DFT results

CaBi2Te4 (R-3m) | HSE06 hybrid DFT | computed band gap E_g: 1.1 eV
Ca2GeAsCl5 (P3m1) | HSE06 hybrid DFT | computed band gap E_g: 2.0 eV
rhombohedral Ba2AsCl (R-3m), lattice fixed to that of Ba2PCl | GGA-PBEsol | computed band gap E_g: 0.9 eV
K3Ta3O6(BO3)2 (P-62m) | HSE06 hybrid DFT | computed band gap E_g: 4.2 eV [experiment: band gap = 4.2 eV (powder)]
orthorhombic CdTlAs (Pnma) | r²SCAN+rVV10 | computed band gap E_g: 0.2 eV
tetragonal GaAl2P2As (I-4m2) | GW (G0W0 from PBEsol) | computed band gap E_g: 2.1 eV
trigonal FeCoO2 (P3m1) | GGA-PBE | computed band gap E_g: 0.0 eV
rhombohedral ordered ZnS0.5Te0.5 (R3m), under biaxial strain of +0.75% in the (0001) plane | HSE06@PBE | computed band gap E_g: 1.1 eV [experiment: unstrained ZnS0.5Te0.5 (alloy): band gap = 2.36 eV]
triclinic LiAsP2O7 (P-1) | DD-r²SCANH with spin-orbit coupling | computed band gap E_g: 7.8 eV
tetragonal ordered Sc0.5In0.5N (P-4m2), ε_[001] = -1.2%, uniaxial | GW (G0W0 from PBEsol) | computed band gap E_g: 2.2 eV
chalcopyrite CuGaTe2 (I-42d) | HSE06 hybrid DFT | computed band gap E_g: 1.3 eV [experiment: band gap = 1.2 eV]
triclinic K2Be5H12 (P1) | HSE06 hybrid DFT | computed band gap E_g: 4.7 eV